Simulation summary

crystal, symmetry, system, functional, remark, result, measured
tetragonal AGS, -, "point defect Sᵢ, growth conditions giving the lowest defect formation energy", r2SCAN with HSE06 band edges, -, defect formation energy at mid-gap 1.65 eV, -
YbPd2SiP, I4mm, -, r²SCAN, -, PDOS(E_F) of ytterbium 5d orbitals per eV per atom of Yb 0.36; PDOS(E_F) of ytterbium 4f orbitals per eV per atom of Yb 1.29; PDOS(E_F) of palladium 4d orbitals per eV per atom of Pd 0.33; PDOS(E_F) of silicon 3p orbitals per eV per atom of Si 0.36; PDOS(E_F) of phosphorus 3p orbitals per eV per atom of P 0.25, -
tetragonal NbV₃Mo₂, #123, -, r²SCAN, -, V/N 14.8 Å³ per atom, -
monoclinic Ag₂HgGeTe₂Se₂, #5, -, HSE06, -, theoretical E_g^dir 0.58 eV; theoretical band gap with SOC 0.43 eV; theoretical lowest direct energy gap with spin–orbit effects 0.43 eV, -
orthorhombic TaWNiCu, #47, -, HSE06, -, transverse sound velocity v_t of the polycrystalline aggregate 2.273 km s⁻¹; elastic-constant Debye temperature T_D 316.5 K, -
rhombohedral Ni₂ScSnO₆, #146, -, r2SCAN+U, -, theoretical energy band gap 0.00 eV, -
orthorhombic BaCo₂Ga₂, #70, -, r²SCAN, -, elastic tensor component C44 31.9 GPa; elastic tensor component C55 29.3 GPa; elastic tensor component C66 11.2 GPa, -
β-tridymite SiO2, P63/mmc, -, BLYP, doubtful, direction-averaged hole mass m_h (harmonic mean) 1.501 mₑ, -
monoclinic Na₃Ca₂PaTe₆, #12, -, r2SCAN+rVV10, -, Pa–Te nearest-neighbor distance 3.01 Å; Ca–Te nearest-neighbor distance 3.16 Å; Na–Te nearest-neighbor distance 3.18 Å, -
BaTe2O6, Cmcm, "O vacancy, site 16h at 0.24 0.11 0.04", r2SCAN with HSE06 band edges, further charges may be stable, "zero-phonon transition energy for hole capture by the q = +1 defect 1.69 eV; relaxation energy for hole capture in charge state +1 1.46 eV; mean energy of the phonons coupled to hole capture by a centre of charge +1 46 meV; Huang–Rhys factor S (lower bound, hole capture, q = +1) 31.9; classical hole capture barrier (q = +1) 0.01 eV", -
orthorhombic Cu₂Ni₂InSb, #44, superlattice with 1/1 periodicity, TASK, -, mean density of states in a window of roughly ±0.4 eV centred on E_F 0.549 states/eV per atom, -
Li5AgCu4, Cmmm, -1.5% uniaxial strain along [100], PBEsol, -, lowest zone-centre optic mode frequency (negative when imaginary) 58.06 cm-1, -
orthorhombic Sr₂PdGe₃, #69, -, r²SCAN, -, "real dielectric function ε_1(633 nm) 4.8; optical dielectric constant (imaginary part, 633 nm) 12", -
rhombohedral Al₂(CN₂)₃, #167, point defect Hᵢ, HSE06, -, (+/-) defect level above the top of the valence band 2.62 eV; (+/-) defect level below the bottom of the conduction band 1.55 eV, -
trigonal RbScZnBr₆, #149, -, B1WC, -, theoretical energy band gap 4.13 eV, -
rhombohedral ordered ZnSe₀.₅S₀.₅, #160, absolute temperature 600 K, r²SCAN, -, third-order anharmonic force in classically sampled thermal configurations as a percent of the harmonic force 28; percentage contribution of four-phonon processes to the scattering of heat-carrying phonons 23; 100 × κ_C/(κ_P + κ_C) 2, -
trigonal NiPt₂, #164, -, r²SCAN, -, Ni-site V_zz -1.60 ×10²¹ V/m²; Ni quadrupolar asymmetry parameter η_Q 0.00; abs(C_Q) for Ni 6.25 MHz; highest NQR transition frequency for Ni 3.13 MHz, -
hexagonal Y₃Ge₅, #190, -, r²SCAN, -, Y-site V_zz 3.79 ×10²¹ V/m²; Y quadrupolar asymmetry parameter η_Q 0.95, -
orthorhombic SrYIn, #62, -, r²SCAN, -, elastic tensor component C11 45.1 GPa; elastic tensor component C12 23.5 GPa; elastic tensor component C13 25.1 GPa; elastic tensor component C22 66.3 GPa; elastic tensor component C23 32.4 GPa; elastic tensor component C33 53.9 GPa, -
orthorhombic Sc₃Hf₂TaRu₆, #65, -, r²SCAN, -, "crystal density 10.80 g/cm³; average nearest-neighbour interatomic distance 2.739 Å; cell parameter a 4.523 Å; cell parameter along the b axis 13.56 Å; c 6.415 Å; ⟨d_NN⟩ (Ru site, 12-fold coordination) 2.904 Å", -
monoclinic CaNi₃ZnAl, #10, -, r²SCAN, -, optical absorption per unit volume of a small spherical particle in water between 400 and 700 nm 21 μm²/μm³; optical absorption per unit volume of a small spherical particle in water between 700 and 1350 nm 5.7 μm²/μm³, -
tetragonal Y₄Si₂O₇S₃, #141, "point defect Hᵢ, growth conditions giving the lowest defect formation energy", r2SCAN with HSE06 band edges, -, defect formation energy at mid-gap 1.21 eV, -
orthorhombic ErPt, #62, -, r²SCAN, -, enthalpy of formation -1.54 eV/atom, "formation enthalpy = -237 kJ/mol (powder, direct synthesis calorimetry)"
Y8Sn5Ge, I-4, -, r²SCAN, -, compression modulus 64 GPa, -
La5CoRe3O16, P-1, -, r2SCAN+U, -, m*_DOS (electrons) 7.8 mₑ; effective density of states in the conduction band at room temperature 5.5e+20 cm⁻³; separation between the lowest conduction band and the next one of the same spin 0.00 eV; ΔE from CBM to opposite-spin CBM 0.04 eV; effective mass (holes) 7.9 mₑ; valence band DOS mass 3.7 mₑ, -
trigonal CsVMo₂O₈, #164, -, r2SCAN+U, -, crystal density 3.68 g/cm³, -
orthorhombic tricalcium diantimonide, #62, -, r²SCAN, -, shear elastic modulus 24 GPa; Young modulus 60 GPa, -
orthorhombic lanthanum aluminum oxide, #74, -, PBEsol, -, theoretical minimum direct band gap 3.778 eV, "LaAlO3 (R-3c): band gap = 5.6 eV (single crystal, optical measurement)"
cubic PuPt₅, #216, -, r²SCAN, -, absolute value of the spin moment μ_S at the Pu site (SOC included) 4.29 μB, -
tetragonal Ta₂Pt, #139, -, PET-OMat-S (machine-learned potential), -, single-crystal elastic constant C11 325.4 GPa; single-crystal elastic constant C12 129.1 GPa; single-crystal elastic constant C13 159.8 GPa; single-crystal elastic constant C33 341.8 GPa; single-crystal elastic constant C44 60.67 GPa, -
tetragonal MnRh₂Ir₅, #139, -, r²SCAN, -, fractional change in magnetic moment per fractional change in volume 1.77; bulk modulus 304 GPa, -
tetragonal Ca₄AsPO, #107, -, r2SCAN with spin–orbit coupling, -, intrinsic S at T = 900 K (DOS scattering model) -837 uV/K, -